Crystal; Symmetry; Case; Functional; Remark; Highest-frequency Γ mode without LO–TO splitting [cm-1]; experiment
rock-salt LaP; Fm-3m; at 4 GPa; DFT (PBEsol); without LO-TO splitting; 186; -
half-Heusler PtLuSb; -; -; PET-OMat-S (machine-learned potential); without LO-TO splitting; 140; -
hcp Os; -; -; PET-OMAD-S (machine-learned potential); without LO-TO splitting; 225; -
TaZr2SbN4; P-6m2; -; DFT (r2SCAN); without LO-TO splitting; 664; -
2H-SiC; P63mc; -; DFT (PBEsol); without LO-TO splitting; 829; SiC (3C (zinc blende), F-43m): highest zone-centre phonon = 797.5 cm⁻¹ (292 K, FTIR reflectance)